rubidium titanium molybdenum nitride Rb2Ti30Mo6N39 in P-31m, #162 by DFT-r2SCAN => energy of formation -1.6 eV per atom
Hg-Cu compound HgCu5 in P4/mmm, #123 by PET-MAD-S 1.6 (machine-learned potential) => volume 13 Å³ per atom
Tl3AsSeS3 in P6_3, #173 by r2SCAN+rVV10 => mean Bader basin volume (Tl) 35.1 Å³, mean Bader basin volume (As) 14.4 Å³, mean Bader basin volume (Se) 28.6 Å³, mean Bader basin volume (S) 27.9 Å³
aluminate sodalite Sr4Al6O12S by DFT-r2SCAN => electron Frohlich coupling 3.78, electron polaron binding 143 meV, electron polaron mass 1.0 m_e, mean longitudinal polar phonon 36 meV
Ti-Al compound TiAl2 in P6/mmm, #191 by DFT-r2SCAN => density 3.545 g/cm³, mean distance to the nearest neighbour 2.642 Å, lattice constant a 4.350 Å, lattice constant c 2.910 Å, mean distance from the Ti site to its 14 nearest neighbours 2.904 Å [experimental value: TiAl2 (I41/amd): density = 3.512 g/cm³ (X-ray density)]
potassium silver fluoride KAgF3 in Pnma, #62 by DFT-r2SCAN (remark: may be too low, without LO-TO splitting) => highest phonon frequency 457 cm-1
rubidium lithium scandium antimonide RbLi2ScSb2 in P-3m1, #164 by r2SCAN+rVV10 => energy of formation -0.8 eV per atom
CdSiAs2 in P-4m2, neutral Cd vacancy, 32-atom cell, from the pure elements by optB86b-vdW (remark: doubtful: it includes the strain energy of another functional's geometry) => defect formation energy 0.3 eV
SiSe2 in P2_1/c, #14 by r2SCAN+D4 => calculated band gap 2.7 eV [experimental value: SiSe2 (phase not stated): band gap = 2.4 eV]
Ce4N2Te2Se in C2/m, #12 by r2SCAN+rVV10 => electrons per atom (filled shells, Ce 5d) 1.6, band centre from the Fermi level (filled shells, Ce 5d) -3.43 eV, electrons per atom (filled shells, Ce 4f) 1.2, band centre from the Fermi level (filled shells, Ce 4f) -0.57 eV, electrons per atom (filled shells, N 2p) 3.8, band centre from the Fermi level (filled shells, N 2p) -3.00 eV
calcium magnesium protactinium nitride Ca3MgPa2N6 in C2/m, #12 by DFT-r2SCAN => volume 15 Å³ per atom
amorphous Al2O3 with a crystalline Ti3Ir overlayer, interfacial oxygen 2 nm⁻² by DFT-r2SCAN (remark: a learned potential made the glass) => work function of the parted electrode 4.114 eV, unrelaxed work of separation 3.561 J/m²
ZnIn2Se4 in R3m by r2SCAN+rVV10 => volume 26 Å³ per atom [experimental value: ZnIn2Se4 (I-4): volume = 26.60 Å³/atom (diffraction)]
sodium cerium oxide Na5CeO5 in C2/m, #12 by DFT-HSE06 => calculated band gap 0.4 eV
magnesium zinc oxide MgZnO2 in P4/mmm, #123, +3% uniaxial strain along [110] by BEEF-vdW => energy relative to the unstrained cell 3.823 meV/atom, uniaxial stress, positive in tension 4.069 GPa
silver copper fluoride Ag2Cu3F8 in C2/m, #12, (110) surface, 10.2 Å film by PBEsol+U => net moment 0.2 μB per atom
ScVRh2 in Fm-3m by DFT-r2SCAN => shear modulus 47 GPa, Young's modulus 130 GPa
Nb-Mo compound Nb5Mo4 in I4/mmm, #139 by DFT-r2SCAN => plasma frequency 6.73 eV, rms Fermi velocity 6.99 ×10⁵ m/s, resistivity times mean free path 8.07 ×10⁻¹⁶ Ω m², lowest plasma frequency 6.19 eV, highest plasma frequency 7.69 eV, resistivity times mean free path along best axis 6.21 ×10⁻¹⁶ Ω m²
Ca-Ag-In compound CaAgIn6 in P4/mmm, #123 by DFT-r2SCAN => states at the Fermi level 0.33 per eV per atom
CdFe2AsO4 in C2/c, #15 by DFT-HSE06 => sizes of the largest moments within atomic spheres (Fe) 3.36 μB, sizes of the largest moments within atomic spheres (As) 0.10 μB
Ti4Ge2CN in P-3m1, #164 by DFT-r2SCAN => states at the Fermi level 0.40 per eV per atom
YScO2S in P4mm, #99, holes by HSE06+SOC => Seebeck coefficient at 600 K (doping 1e+18 per cm³) 783 μV/K, Seebeck coefficient at 600 K (doping 1e+19 per cm³) 584 μV/K, Seebeck coefficient at 600 K (doping 1e+20 per cm³) 388 μV/K, Seebeck coefficient at 600 K (doping 1e+21 per cm³) 200 μV/K
Zr-Ni-Cu compound Zr2Ni2Cu in Immm, #71 by DFT-r2SCAN => density 7.82 g/cm³, energy above competing phases 40 meV/atom, cohesive energy 5.27 eV/atom, states at Fermi level 0.75 per eV per atom
Li-Au-In compound Li2AuIn in F-43m, #216 by DFT-r2SCAN => permittivity at 633 nm (ε1) -14, permittivity at 633 nm (ε2) 3.2
radium neptunium sulfide RaNpS3 in Pnma, #62 by r2SCAN+rVV10 => volume 28 Å³ per atom
bismuth oxide BiO2 in Pmc2_1, #26 by DFT-r2SCAN => energy above hull 136 meV/atom, cohesive energy 3.62 eV/atom, density 7.60 g/cm³, formation energy with spin-orbit coupling -0.809 eV/atom
BaMgPH in P3m1, #156 by DFT-HSE06 => calculated band gap 2.6 eV
Zr-Ti-Mn compound ZrTi3Mn8 in P3m1, #156, (11-21) surface, no spin by DFT-PBEsol => surface energy 3.2 J/m²
wurtzite-derived Zn3MoN4, zinc diffusion via vacancies, ion charge: 2, path: the easiest by r2SCAN on a learned potential's paths => migration barrier 1.22 eV
Sr-Ca-Ag compound SrCaAg3 in Cmcm, #63 by DFT-r2SCAN => quadrupole coupling size (Ca) 0.386 MHz, highest NQR line (Ca) 0.076 MHz
CoSi2(110)/SrO(100), coincidence cell 2 by r2SCAN+rVV10 (remark: this method failed a lab check: work of separation) => work of separation 0.750 J/m²
Mg(VO)4(PO4)4 in P1 by r2SCAN+U => energy of formation -2.5 eV per atom